r²SCAN+rVV10 gives the (10-1) face of CaSbO2Cl (P21/m) a surface energy per unit area of 0.44 J m⁻².

rev-vdW-DF2 gives CsDyZnTe3 (Cmcm) a cell volume per atom of 35.4 Å3/atom. As measured, CsDyZnTe3 (Cmcm) has a volume of 35.46 Å³/atom (153 K, diffraction).

r²SCAN with HSE06 band edges predicts that Se vacancy in chalcopyrite CuGaSe2 (I-42d) has a zero-phonon transition energy for hole capture by the q = -1 defect of 1.09 eV, a relaxation energy E_rel (hole capture, initial charge -1) of 0.38 eV, an emission peak energy for radiative hole capture in charge state -1 of 0.71 eV and a PL FWHM (300 K, hole capture, initial charge -1) of 0.33 eV.

LDA predicts that AsSeCl (P3m1) (at 4 GPa) has a softest optical mode frequency at q = 0 (negative if unstable) of 135.4 cm^-1.

r2SCAN predicts that YMg3Ag2 (C2/m) has a mean Bader atomic volume of yttrium of 18.4 Å³, a mean Bader atomic volume of magnesium of 10.4 Å³ and a mean Bader atomic volume of silver of 42.7 Å³.

HSE06+SOC gives holes in InSeS (P21/c) a Seebeck coefficient at 900 K and a carrier concentration of 1e+18 cm⁻³ of 730 μV K⁻¹, a Seebeck coefficient at 900 K and a carrier concentration of 1e+19 cm⁻³ of 532 μV K⁻¹, a Seebeck coefficient at 900 K and a carrier concentration of 1e+20 cm⁻³ of 336 μV K⁻¹ and a Seebeck coefficient at 900 K and a carrier concentration of 1e+21 cm⁻³ of 158 μV K⁻¹.

r2SCAN gives Mg3Rh4Ge (R-3m) a heat of formation of -0.63 eV per atom.

r²SCAN with HSE06 band edges gives interstitial S in Bi2In4S9 (P-3c1) (in the growth that favours it most) (remark: further charges may be stable) an E_form at the VBM (q = +4) of -0.70 eV, an E_form at the VBM (q = +3) of -0.24 eV, an E_form at the VBM (q = +2) of -0.34 eV, an E_form at the VBM (q = +1) of 0.51 eV, an E_form at the VBM (q = 0) of 0.96 eV and an E_form at the VBM (q = -1) of 3.23 eV.

r2SCAN gives PtS (P42/mmc) (+2.25% shear strain between [001] and [100]) an E(ε) − E(0) of 0.850 meV per atom and a tangential stress of 0.647 GPa.

r²SCAN+rVV10 with HSE06 band edges gives a Fm-3m Co2FeAl(100)/R-3m NaLuS2(10-14) Schottky contact (remark: this method failed a lab check: a barrier's change between two metals on one substrate) an electron Schottky barrier of 0.77 eV and a hole Schottky barrier of 2.48 eV.

r²SCAN+rVV10 predicts that Bi2Ge3S6 (R3m) has a Bi 6s PDOS at EF (states/eV/Bi atom) of 0.003, a Bi 6p PDOS at EF (states/eV/Bi atom) of 0.24, a Ge 4s PDOS at EF (states/eV/Ge atom) of 0.058, a Ge 4p PDOS at EF (states/eV/Ge atom) of 0.047 and a S 3p PDOS at EF (states/eV/S atom) of 0.14.

r2SCAN gives NaLiO (P4/nmm) an energy above the ground-state hull of 8 meV per atom, a cohesive energy Ec of 3.49 eV per atom and a calculated density of 2.57 g cm⁻³.